Calculated properties

With r²SCAN+U, we obtain for LiLaO2 in P4/mmm a formation energy of -2.98 eV per atom.

Calculations on LiCoH3 in Pm-3m with DFT-HSE06 yield a calculated band gap of 0.00 eV.

With DFT-r2SCAN, we obtain for AuGeAs in C2 a density of 8.76 g/cm³ and a cohesive energy of 3.49 eV/atom.

With PBE+D3(BJ), we obtain for a two-dimensional (2D) nanosheet of TaAsCl in R3m (2 layers thick) a cleavage energy of 0.55 J/m².

Calculations on LaZn in Pm-3m (-1.5% biaxial strain in the (110) plane, other dimensions held) with PET-OMat-S (machine-learned potential) yield a lowest optical phonon at the zone centre (negative if imaginary) of 115.5 cm⁻¹.

With VASP (PBEsol with hybrid band edges), we obtain for SnSe:Na (N_Na = 10^18.8 cm⁻³, T_growth = 420 °C, anion share = 1) a log10 of the holes per cm³ of 18.92, an acceptor level of 0.00163 eV, a log10 of the compensating charge per cm³ of 13.12 and a supersaturation of -0.289 eV.

With r²SCAN+rVV10, we obtain for B2AsS in P-3m1 a volume of 13.9 Å³ per atom.

With LDA (VWN), we obtain for Zr2Ag in I4/mmm (+0.75% isotropic strain within the (001) plane) a calculated band gap of 0.00 eV.

With DFT-PBE, we obtain for CsLi3F4 in Pm-3m an elastic Debye temperature of 308.3 K.

With DFT-r2SCAN, we obtain for Tl2Mn2ThSe5 in C2/m a volume of 29.2 Å³ per atom.

Calculations on HgIBr in Cmc2_1 with DFT-PBE yield a density of 4.97 g/cm³, an energy above competing phases of 8 meV/atom and a cohesive energy of 1.35 eV/atom.

With DFT-r2SCAN, we obtain for In in I4/mmm (-1.2% uniaxial strain along [100]) a density of states within about 0.2 eV of the Fermi level of 0.427 states/eV per atom, a mean Fermi velocity of 15.66 10⁵ m/s, a Drude plasma energy (mean over directions) of 10.94 eV and a resistivity times mean free path, ρλ (mean over directions) of 7.017 10⁻¹⁶ Ω m². When unstrained In (I4/mmm) is measured, the plasma energy is 10.9 eV (unrestricted Drude plus two-Lorentz fit).

With DFT-r2SCAN, we obtain for Lu3RuAl5 in P-62m a density of 7.26 g/cm³, a cohesive energy of 4.71 eV/atom and a states at Fermi level of 0.446 per eV per atom.

With r²SCAN+D4, we obtain for cubic CdSe in F-43m a magnetic moment of 0.00 μB per atom.

Calculations on MoKrI3 in P-6m2 with r²SCAN+rVV10 yield a magnetic moment of 0.00 μB per atom.

Calculations on a two-dimensional (2D) nanosheet of 2H-SnS2 in P-3m1 (3 layers thick) with PBE+D3(BJ) yield a cleavage energy of 0.34 J/m².